Simulation summary

- CaSn (Cmcm, #63): DFT (PBEsol) a 4.742 Å, cell length b 11.45 Å, c lattice constant 4.327 Å, theoretical density 4.491 g/cm³, ⟨dNN⟩ 3.062 Å; vs experimental value: a = 4.81, b = 11.54, c = 4.35 Å (base-centered orthorhombic Cmcm, single crystal, single-crystal X-ray diffraction, on the paper's own axes)
- ZrTiS4 (P2/m, #10), (100) in-plane biaxial strain of -3%: HSE06+D3 a 5.960 Å, cell length b 3.424 Å, c lattice constant 5.932 Å, theoretical density 3.667 g/cm³, ⟨dNN⟩ 2.426 Å, shortest Ti nearest-neighbour distance 2.407 Å
- potassium tantalate (KTaO3) (C2/m, #12), Ti incorporated on the Ta sublattice (5-fold site), 12.5% Ti-doped: r2SCAN meta-GGA a 9.614 Å, cell length b 8.433 Å, c lattice constant 7.812 Å, mean distance between the dopant and its 5 nearest neighbours 1.932 Å, relative change in volume per atom -0.392 %
- Ti3Re8Al (P3m1, #156), (0001) in-plane biaxial strain of -1.5%: r2SCAN meta-GGA a 5.071 Å, c lattice constant 8.500 Å, theoretical density 14.57 g/cm³, ⟨dNN⟩ 2.646 Å, shortest Al nearest-neighbour distance 2.975 Å, first-shell Al bond distance (max.) 3.108 Å
- InCu (P63/mmc, #194), P = 20 GPa: r2SCAN meta-GGA a 3.954 Å, c lattice constant 4.684 Å, theoretical density 9.340 g/cm³, ⟨dNN⟩ 2.454 Å, shortest Cu nearest-neighbour distance 2.342 Å, first-shell Cu bond distance (max.) 2.566 Å
- Hf3Ti3CoSeS (P-6, #174), (0001) in-plane biaxial strain of +0.8%: r2SCAN meta-GGA a 7.089 Å, c lattice constant 3.407 Å, theoretical density 9.510 g/cm³, ⟨dNN⟩ 2.574 Å, shortest Se nearest-neighbour distance 2.754 Å, first-shell Se bond distance (max.) 2.790 Å
- CsK4H5 (C2/m, #12), (001) in-plane biaxial strain of -1.5%: r2SCAN meta-GGA a 13.42 Å, cell length b 4.029 Å, c lattice constant 10.18 Å, theoretical density 2.032 g/cm³, ⟨dNN⟩ 2.785 Å, shortest Cs nearest-neighbour distance 3.049 Å
- NiGaSn (F-43m, #216): r2SCAN meta-GGA a 5.913 Å, theoretical density 7.940 g/cm³, ⟨dNN⟩ 2.560 Å
- Magnéli phase tetravanadium heptoxide: revTPSS a 5.526 Å, cell length b 6.783 Å, c lattice constant 7.019 Å, unit-cell parameter α 64.29 degrees, beta 70.29 degrees, angle between the a and b axes 75.03 degrees; vs experimental value: a = 5.504 Å (four-circle X-ray diffraction, on the paper's own axes)
- PbCd2STe2 (P3m1, #156), Zn incorporated on the Cd sublattice (next to 4 Te), 1/8 substitution: HSE06 hybrid DFT a 4.634 Å, c lattice constant 11.33 Å, mean distance between the dopant and its 4 nearest neighbours 2.703 Å, relative change in volume per atom -1.483 %
- Cs2HAuI6 (I4/mmm, #139): HSE06 hybrid DFT a 8.711 Å, c lattice constant 11.35 Å, theoretical density 4.725 g/cm³, ⟨dNN⟩ 2.734 Å
- TiRh3 (Pm-3m, #221), Lu incorporated on the Ti sublattice, 12.5% Lu-doped: r2SCAN meta-GGA a 3.840 Å, mean distance between the dopant and its 12 nearest neighbours 2.787 Å, relative change in volume per atom 1.574 %
- CsLu7S11 (Cmce): DFT (PBEsol) a 15.053 Å, cell length b 13.209 Å, c lattice constant 18.581 Å; vs experimental value: a = 15.228, b = 13.357, c = 18.777 Å (293 K, diffraction, on the paper's own axes)
- MoReSe4, atomically thin sheet, uniaxially strained by +0.5% along a shortest lattice vector: r2SCAN meta-GGA a 3.278 Å, cell length b 5.792 Å, ⟨dNN⟩ 2.510 Å, thickness d from the bottommost to the topmost atom 3.494 Å, shortest Se nearest-neighbour distance 2.489 Å, first-shell Se bond distance (max.) 2.595 Å
- orthorhombic silver sulfate (Fddd, #70): DFT (PBE) a 5.688 Å, cell length b 11.834 Å, c lattice constant 12.268 Å; vs experimental value: a = 5.796, b = 10.224, c = 12.667 Å (diffraction, on the paper's own axes)
- In3Ga2AlAs6 (C222): r2SCAN meta-GGA a 5.874 Å, cell length b 17.62 Å, c lattice constant 5.917 Å, theoretical density 5.209 g/cm³, ⟨dNN⟩ 2.516 Å